With r2SCAN+rVV10, we obtain for AsTeSe (C2/m, #12) an energy above the convex hull of 38 meV/atom, an E_coh of 2.80 eV/atom, a D_calc of 5.52 g/cm³ and a formation energy per atom including spin-orbit coupling of -0.038 eV/atom.

With r2SCAN+rVV10, we obtain for Cs3SbS4·H2O (P21/c, #14) an energy above the convex hull of 0.0 meV/atom, an E_coh of 3.39 eV/atom, a D_calc of 3.60 g/cm³ and a formation energy per atom including spin-orbit coupling of -1.119 eV/atom.

With r2SCAN+U, we obtain for CrTiO4H (Pmc21, #26) an energy above the convex hull of 15 meV/atom and a D_calc of 4.04 g/cm³.

With r2SCAN+rVV10, we obtain for the potassium lead zinc sulfide K2PbZn2S4 (C2/m, #12) an energy above the convex hull of 30 meV/atom, an E_coh of 3.34 eV/atom, a D_calc of 4.10 g/cm³ and a formation energy per atom including spin-orbit coupling of -1.017 eV/atom.

Calculations on Y2Tl2Te3S (P3m1, #156) with r2SCAN+rVV10 yield an energy above the convex hull of 40 meV/atom, an E_coh of 4.34 eV/atom, a D_calc of 6.53 g/cm³ and a formation energy per atom including spin-orbit coupling of -1.300 eV/atom.

With r2SCAN+rVV10, we obtain for Cs4K3LiBr8 (R-3m) an energy above the convex hull of 68 meV/atom, an E_coh of 3.13 eV/atom and a D_calc of 3.49 g/cm³.

When Ti2BaNa2Si4O14 (Ima2) is measured, the density is 3.432 g/cm³ (batisite). With r2SCAN, we obtain for batisite (Ti2BaNa2Si4O14) (Ima2, #46) an energy above the convex hull of 15 meV/atom, an E_coh of 6.18 eV/atom and a D_calc of 3.48 g/cm³.

Calculations on Na4Cu3FeO8 (R-3m) with r2SCAN+U yield an energy above the convex hull of 35 meV/atom and a D_calc of 4.75 g/cm³.

With r2SCAN, we obtain for NaCrSe2O8 (C2/m, #12) an energy above the convex hull of 0.0 meV/atom, an E_coh of 3.97 eV/atom and a D_calc of 3.83 g/cm³.

Calculations on C16H24N2NiO10S2 (P-1, #2) with r2SCAN+rVV10 yield an energy above the convex hull of 222 meV/atom, an E_coh of 4.58 eV/atom and a D_calc of 1.71 g/cm³.

With r2SCAN+rVV10, we obtain for the rubidium zirconium sulfide Rb3ZrS3 (C2/m, #12) an energy above the convex hull of 45 meV/atom, an E_coh of 4.05 eV/atom and a D_calc of 3.17 g/cm³.

Experiment gives Na4NpO5 (I4/m) a formation enthalpy of -2.4 eV/atom (298.15 K, solution calorimetry). Calculations on the sodium neptunium oxide Na4NpO5 (I4/m, #87) with r2SCAN yield an energy above the convex hull of 0.0 meV/atom, an E_coh of 4.72 eV/atom, a D_calc of 5.28 g/cm³ and a formation energy per atom including spin-orbit coupling of -2.463 eV/atom.

With r2SCAN+U, we obtain for Sr5La3Mn4W4O24 (P1) an energy above the convex hull of 17 meV/atom and a D_calc of 6.96 g/cm³.

Calculations on Cu2CsGeF8 (C2/m, #12) with r2SCAN yield an energy above the convex hull of 104 meV/atom, an E_coh of 3.88 eV/atom and a D_calc of 4.48 g/cm³.

With r2SCAN, we obtain for MnRbAsO (Pmc21, #26) an energy above the convex hull of 222 meV/atom, an E_coh of 3.47 eV/atom and a D_calc of 4.32 g/cm³.

Calculations on BaSiTeO6 (P-31c) with r2SCAN yield an energy above the convex hull of 18 meV/atom, an E_coh of 5.18 eV/atom, a D_calc of 5.14 g/cm³ and a formation energy per atom including spin-orbit coupling of -2.281 eV/atom.

In the lab, TiCl2 (P-3m1) shows a density of 3.13 g/cm³ (C6). Calculations on CdI2-type TiCl2 with r2SCAN+U+rVV10 yield an energy above the convex hull of 0.0 meV/atom and a D_calc of 2.86 g/cm³.

Calculations on In2(N2H6)F8·2H2O (P-1, #2) with r2SCAN+rVV10 yield an energy above the convex hull of 38 meV/atom, an E_coh of 3.74 eV/atom and a D_calc of 3.40 g/cm³.

With r2SCAN+rVV10, we obtain for the cesium cerium terbium selenide Cs2CeTb2Se6 (C2/m, #12) (remark: 4f levels left out) an energy above the convex hull of 23 meV/atom and a D_calc of 5.19 g/cm³.

With r2SCAN, we obtain for the rubidium potassium neptunium oxide Rb2KNpO4 (C2/m, #12) an energy above the convex hull of 0.0 meV/atom, an E_coh of 4.71 eV/atom, a D_calc of 5.76 g/cm³ and a formation energy per atom including spin-orbit coupling of -2.467 eV/atom.

With r2SCAN+rVV10, we obtain for MgGeBr4 (R-3m, #166) an energy above the convex hull of 13 meV/atom, an E_coh of 3.09 eV/atom and a D_calc of 4.15 g/cm³.

With r2SCAN+rVV10, we obtain for the potassium zinc gold selenide KZnAuSe2 (Cmme, #67) an energy above the convex hull of 30 meV/atom, an E_coh of 3.15 eV/atom, a D_calc of 5.86 g/cm³ and a formation energy per atom including spin-orbit coupling of -0.775 eV/atom.

Measurements on CaCO3 (R-3c) find a cohesive energy of 2849.3 kJ/mol (298 K, enthalpy of atomisation at 298.15 K). Measurements on CaCO3 (calcite, R-3c) find a density of 2.71 g/cm³ (298 K). Calculations on vaterite CaCO3 (Ama2 model) with r2SCAN yield an energy above the convex hull of 46 meV/atom, an E_coh of 6.03 eV/atom and a D_calc of 2.71 g/cm³.

With r2SCAN+rVV10, we obtain for the potassium magnesium indium chloride KMgInCl6 (P-31c, #163) an energy above the convex hull of 0.0 meV/atom, an E_coh of 3.40 eV/atom and a D_calc of 2.63 g/cm³.

Calculations on Sr6Bi2SbN (P21/c) with r2SCAN+rVV10 yield an energy above the convex hull of 116 meV/atom, an E_coh of 3.47 eV/atom, a D_calc of 5.10 g/cm³ and a formation energy per atom including spin-orbit coupling of -1.022 eV/atom.

With r2SCAN+rVV10, we obtain for K2SeS5 (P1, #1) an energy above the convex hull of 103 meV/atom, an E_coh of 3.02 eV/atom and a D_calc of 2.18 g/cm³.

Calculations on the rubidium potassium tungsten sulfide Rb3KW2S8 (P-3m1, #164) with r2SCAN+rVV10 yield an energy above the convex hull of 66 meV/atom, an E_coh of 4.29 eV/atom, a D_calc of 3.44 g/cm³ and a formation energy per atom including spin-orbit coupling of -1.085 eV/atom.

Calculations on the rubidium iridium fluoride Rb3IrF6 (C2/m, #12) with r2SCAN yield an energy above the convex hull of 10 meV/atom, an E_coh of 3.96 eV/atom, a D_calc of 4.95 g/cm³ and a formation energy per atom including spin-orbit coupling of -2.506 eV/atom.

With r2SCAN+U, we obtain for the silver copper fluoride Ag3Cu2F7 (I4/mmm, #139) an energy above the convex hull of 51 meV/atom and a D_calc of 6.13 g/cm³.

Calculations on the cesium yttrium cadmium sulfide CsYCdS3 (Cmcm, #63) with r2SCAN+rVV10 yield an energy above the convex hull of 15 meV/atom, an E_coh of 4.31 eV/atom and a D_calc of 4.23 g/cm³.

With r2SCAN, we obtain for the yttrium gallium titanium oxide Y3Ga5TiO14 (P321, #150) an energy above the convex hull of 54 meV/atom, an E_coh of 5.92 eV/atom and a D_calc of 5.34 g/cm³.

Calculations on AgRbPo (P63/mmc, #194) with r2SCAN+rVV10 yield an energy above the convex hull of 2 meV/atom, an E_coh of 2.75 eV/atom, a D_calc of 6.25 g/cm³ and a formation energy per atom including spin-orbit coupling of -0.537 eV/atom.